DFT results

crystal & space group & system & method & remark & result & observed \\
\hline
AgZnAl & P3m1 & - & r2SCAN meta-GGA & - & states at the Fermi level 0.22 per eV per atom & - \\
Fe2CoAl & Immm & - & r2SCAN meta-GGA & - & net moment 1.61 μB per atom & - \\
lithium tantalum oxide Li$_2$TaO$_3$ & C2/m & (0 1 0)-oriented surface, 13.2-Å-thick slab & DFT-LDA & - & surface electron affinity 3.23 eV & - \\
strontium iron oxide Sr$_{10}$Fe$_{10}$O$_{29}$ & Pmmm & - & r²SCAN+U & the magnetic order is undecided & largest atomic moment 3.64 μB; magnetisation 0.14 T; size of the spin polarisation at Fermi level 56 %; lead of parallel spins over the best other order -2 meV per magnetic atom & SrFeO2.9 (alloy, perovskite): ordered moment = 2.3 μB (for Fe, 4 K, average over Fe3+ and Fe4+, oxygen-deficient) \\
NbBrCl$_3$ & C2/m & - & r²SCAN+rVV10 & - & bulk over shear modulus 1.94; longitudinal sound speed 2.93 km/s; transverse sound speed 1.62 km/s; mean sound speed 1.81 km/s; Debye temperature 182 K; minimum lattice thermal conductivity 0.39 W/(m K) & - \\
CaNbO$_2$N & Pmc2$_1$ & n-type conduction & r²SCAN+SOC & - & Seebeck coefficient at 900 K (doping 1e+18 per cm³) -778 μV/K; Seebeck coefficient at 900 K (doping 1e+19 per cm³) -580 μV/K; Seebeck coefficient at 900 K (doping 1e+20 per cm³) -382 μV/K; Seebeck coefficient at 900 K (doping 1e+21 per cm³) -185 μV/K & - \\
strontium magnesium antimonide Sr$_2$MgSb$_2$ & Cmc2$_1$ & strontium-site vacancy, site 4a: 0 0.03 0 & HSE06 hybrid DFT & further charges may be stable & transition level above valence band (+2/-1) 0.07 eV; transition level below conduction band (+2/-1) 1.30 eV; transition level above valence band (-1/-2) 0.18 eV; transition level below conduction band (-1/-2) 1.18 eV & - \\
Sc-Rh-Cu compound Sc$_4$Rh$_2$Cu$_3$ & C2/m & - & r2SCAN meta-GGA & - & states at the Fermi level per eV per atom of its element (Sc 3d) 0.62; states at the Fermi level per eV per atom of its element (Rh 4d) 0.28; states at the Fermi level per eV per atom of its element (Cu 3d) 0.087 & - \\
Pt3Ge2Sb & Cmcm & - & r²SCAN+rVV10 & - & net moment 0.00 μB per atom & - \\
Sr-Pt-Ga compound Sr$_5$Pt$_2$Ga$_5$ & C2/m & - & r2SCAN meta-GGA & - & energy of formation -0.60 eV per atom & - \\
YAgSeS & Cmm2 & at 300 K & r2SCAN meta-GGA & - & lattice thermal conductivity within one 100 nm grain (a) 1.3 W/(m K); lattice thermal conductivity within one 100 nm grain (b) 1.2 W/(m K); lattice thermal conductivity within one 100 nm grain (c) 1.1 W/(m K) & - \\
calcium gallium antimonide Ca$_5$Ga$_2$Sb$_6$ & Pbam & mobile holes (h⁺) & r²SCAN+SOC & The undoped crystal's own electrons and holes change the coefficient by 10 μV/K or more up to 10¹⁹ per cm³ at 300 K, up to 10²⁰ at 600 K and up to 10²⁰ at 900 K, and the second set's often at heavier doping and lower temperature too. Those values, of which some even have their sign reversed, hang on the gap, and on giving electrons and holes the same relaxation time. r2SCAN usually makes a gap too narrow. HSE06 gives these bands a gap of 0.30 eV & highest power factor over relaxation time (300 K) 11 ×10¹⁰ W/(m K² s); highest power factor over relaxation time (600 K) 17 ×10¹⁰ W/(m K² s); highest power factor over relaxation time (900 K) 16 ×10¹⁰ W/(m K² s) & - \\
tetragonal YC$_2$ & - & uniaxial [110] strain of +1% & HISS & without LO-TO splitting & top optical phonon 1780 cm⁻¹ & - \\
ordered In$_{0.75}$Ga$_{0.25}$P & P$\bar{4}$3m & - & HSE06 hybrid DFT & - & calculated least direct gap 1.58 eV; density 4.60 g/cm³; energy above competing phases 19 meV/atom & In0.75Ga0.25P (P63mc): band gap = 1.6 eV (nanostructure, 10 K, photoluminescence assigned to band-to-band emission) \\
Ti-Co-Ga compound Ti$_4$Co$_5$Ga & P4/mmm & - & r2SCAN meta-GGA & - & interband ε2 (3 eV) 26; interband ε2 (5 eV) 10 & - \\
Nb2WRuO8 & Cmmm & - & vdW-DF3-opt2 & - & calculated band gap 0.00 eV & - \\
HfS3 & P21/m & Hf vacancy, in the growth that favours it most & r²SCAN+rVV10 with HSE06 band edges & - & formation energy with Fermi level at valence band top (charge -1) 3.89 eV; formation energy with Fermi level at valence band top (charge -2) 5.22 eV; formation energy with Fermi level at valence band top (charge -3) 7.36 eV & - \\
barium copper oxide BaCu$_4$O$_4$ & P4/nbm & - & r2SCAN meta-GGA & - & density 5.68 g/cm³; energy above competing phases 66 meV/atom; cohesive energy 4.33 eV/atom; states at Fermi level 0.41 per eV per atom & - \\
ScGa4AlN6 & P3m1 & neutral N vacancy (site 4 of 6), 36-atom cell & GGA-PBEsol & - & net spin moment of the cell 1.001 μB; largest spin moment on one atom 0.161 μB & - \\
zinc scandium fluoride ZnSc$_2$F$_8$ & C2/m & - & r2SCAN meta-GGA & - & bulk modulus 88 GPa & - \\
cesium silver selenide CsAg$_3$Se$_2$ & C2/m & - & r²SCAN+rVV10 & - & distance to the next valence band 0.01 eV & - \\
LaAgOS & P4/nmm & - & r2SCAN meta-GGA & - & electron Frohlich coupling 1.47; electron polaron binding 56 meV; electron polaron mass 0.50 m_e; hole Frohlich coupling 2.21; hole polaron binding 86 meV; hole polaron mass 1.3 m_e & - \\
strontium yttrium tantalum oxide Sr$_2$YTaO$_6$ & P2$_1$/c & - & r²SCAN shifted to the HSE06 gap & - & refractive index at 589 nm (nearly perpendicular to the ab plane) 1.98; refractive index at 589 nm (along b) 1.99; refractive index at 589 nm (at 6° from a) 1.99 & - \\
ZnAlAsSe & R3m & - & r2SCAN meta-GGA & signs depend on the cell's orientation & Pockels coefficient (r33) -1.58 pm/V; Pockels coefficient (r22) 1.41 pm/V; Pockels coefficient (r51) 1.24 pm/V; Pockels coefficient (r13) 1.22 pm/V & - \\
Ag-Cu-Al compound Ag$_3$Cu$_2$Al$_5$ & Cm & gallium dopant on an aluminum site (next to 1 Ag, 6 Al and 5 Cu), 1 out of 15 & DFT-LDA & - & density of states within about 0.4 eV of the Fermi level 0.268 states/eV per atom & - \\
potassium cadmium nickel chloride KCdNiCl$_6$ & C2 & - & HSE06 hybrid DFT & - & sizes of the largest moments within atomic spheres (Ni) 1.08 μB & - \\
scandium iridium platinum germanide Sc$_2$IrPt$_3$Ge$_4$ & P$\bar{4}$m2 & - & r2SCAN meta-GGA & - & bulk modulus 159 GPa & - \\
cubic Cu$_3$TaSe$_4$(100)/cubic LaAlO$_3$(100) & - & - & r²SCAN+rVV10 & - & shortest distance across 1.96 Å & - \\
HfWSn & I4/mmm & - & PET-MAD-S 1.6 (machine-learned potential) & - & bulk modulus 130 GPa & - \\
InNbB2O6 & Pmn21 & electrons & HSE06+SOC & - & highest power factor over relaxation time (300 K) 11 ×10¹⁰ W/(m K² s); highest power factor over relaxation time (600 K) 32 ×10¹⁰ W/(m K² s); highest power factor over relaxation time (900 K) 52 ×10¹⁰ W/(m K² s) & - \\
Ba-Pt compound Ba$_5$Pt & Cm & - & r2SCAN meta-GGA & - & resistivity times mean free path along worst axis 163 ×10⁻¹⁶ Ω m² & - \\
LiNbO3-type MgTiO3 & R3c & Nb on Ti's site & r²SCAN with HSE06 band edges & - & zero phonon line (hole capture at charge 0) 4.35 eV; relaxation energy (hole capture at charge 0) 0.45 eV; mean phonon energy (hole capture at charge 0) 83 meV; lower bound on the Huang Rhys factor (hole capture at charge 0) 5.5; classical barrier to nonradiative capture (hole capture at charge 0) 8.35 eV; emission peak if radiative (hole capture at charge 0) 3.89 eV & - \\